Simulation summary

Compound, Space group, Case, Method, Remark, Net moment [μB/atom], observed
Tb2SeS, R3m, -, DFT-r2SCAN, 4f moments left out, 0.00, -
orthorhombic La-Mn-In compound LaMnIn4, Pmma, -, DFT-r2SCAN, -, 0.00, -
Heusler TaCo2Al, -, -1.5% uniaxial strain along [110], DFT-PBEsol, -, 0.48, unstrained TaCo2Al (Fm-3m): saturation moment per atom 0.375 μB
tetragonal Nb-Fe-Cu compound Nb3Fe2Cu, P4/mmm, on the lattice of Hf3Fe2Cu, DFT-PBEsol, -, 0.33, -
orthorhombic Co-Ga-Sn compound Co5Ga3Sn2, Cmcm, -, DFT-r2SCAN, -, 0.00, -
Fe8Co4SnGe3, P-43m, -, HISS, -, 1.89, -
trigonal lanthanum chromium tin oxide LaCrSnO6, P-31c, -, r²SCAN+U, -, 0.11, -
VSbO5, P21/c, -, DFT-r2SCAN, -, 0.00, -